Mg3N2 [R-3c] by HSE06 -> calculated smallest valence-to-conduction band separation at the same k-point 2.31 eV, calculated electronic band gap E<sub>g</sub> with SOC included 2.31 eV; vs experimental value: Mg3N2 (Ia-3): band gap 2.8 eV; Mg3N2 (anti-bixbyite, Ia-3): band gap 2.8 eV
FeHfCl6 [P-31c] by HSE06+D3 -> calculated smallest valence-to-conduction band separation at the same k-point 3.72 eV, crystal density 3.78 g/cm3, formation energy ΔE<sub>cp</sub> relative to the most competing phases 6 meV per atom
PbTiO3 [R-3] by r²SCANh -> calculated smallest valence-to-conduction band separation at the same k-point 3.71 eV, calculated electronic band gap E<sub>g</sub> with SOC included 3.05 eV, crystal density 6.10 g/cm3, formation energy ΔE<sub>cp</sub> relative to the most competing phases 11 meV per atom; vs experimental value: PbTiO3 (tetragonal, P4mm): density 7.94 g/cm³ (calculated from crystal structure)
monoclinic CsLiSrBr<sub>4</sub> [P2<sub>1</sub>/m] by r²SCAN+rVV10 -> calculated smallest valence-to-conduction band separation at the same k-point 4.87 eV
CaSnO3 [Pnma] by r²SCANh -> calculated smallest valence-to-conduction band separation at the same k-point 4.29 eV
tetragonal Cs<sub>10</sub>O<sub>3</sub>Br<sub>4</sub> [I4/mmm] by HSE06 -> calculated smallest valence-to-conduction band separation at the same k-point 1.72 eV, calculated electronic band gap E<sub>g</sub> with SOC included 1.72 eV
rhombohedral RhF<sub>3</sub> [R-3c] by GW (G₀W₀@r²SCAN) -> calculated smallest valence-to-conduction band separation at the same k-point 2.99 eV, renormalisation factor Z at the valence-band maximum 0.67, spectral weight of the quasiparticle peak at the CBM 0.69, calculated electronic band gap E<sub>g</sub> with SOC included 2.88 eV, calculated minimum direct band gap with spin-orbit coupling 2.95 eV
monoclinic CaSnGe<sub>2</sub>O<sub>6</sub> [C2/c] by r²SCAN -> calculated smallest valence-to-conduction band separation at the same k-point 2.10 eV, calculated electronic band gap E<sub>g</sub> with SOC included 1.96 eV
NiAu2(CN)8·8H2O [P-1] by HSE06 -> calculated smallest valence-to-conduction band separation at the same k-point 4.90 eV, calculated electronic band gap E<sub>g</sub> with SOC included 4.90 eV
monoclinic ThSiO<sub>4</sub> [P2<sub>1</sub>/c] by HSE06 -> calculated smallest valence-to-conduction band separation at the same k-point 7.08 eV, calculated electronic band gap E<sub>g</sub> with SOC included 6.99 eV
triclinic AuPuF<sub>6</sub> [P-1] by HSE06 -> calculated smallest valence-to-conduction band separation at the same k-point 2.48 eV
orthorhombic Cs<sub>3</sub>NaRe<sub>6</sub>(CN)<sub>6</sub>S<sub>8</sub> [Pmna] by HSE06 -> calculated smallest valence-to-conduction band separation at the same k-point 2.95 eV, calculated electronic band gap E<sub>g</sub> with SOC included 2.77 eV, calculated minimum direct band gap with spin-orbit coupling 2.77 eV
BaEuZr2O6 [P4/mmm] by r²SCAN -> calculated smallest valence-to-conduction band separation at the same k-point 0.46 eV
trigonal CaTiRuO<sub>6</sub> [P-3] by HSE06 -> calculated smallest valence-to-conduction band separation at the same k-point 0.97 eV
rhombohedral Li<sub>6</sub>NpO<sub>6</sub> [R-3m] by HSE06 -> calculated smallest valence-to-conduction band separation at the same k-point 4.32 eV
K2Ce2US6 [C2/m] by HSE06 -> calculated smallest valence-to-conduction band separation at the same k-point 2.85 eV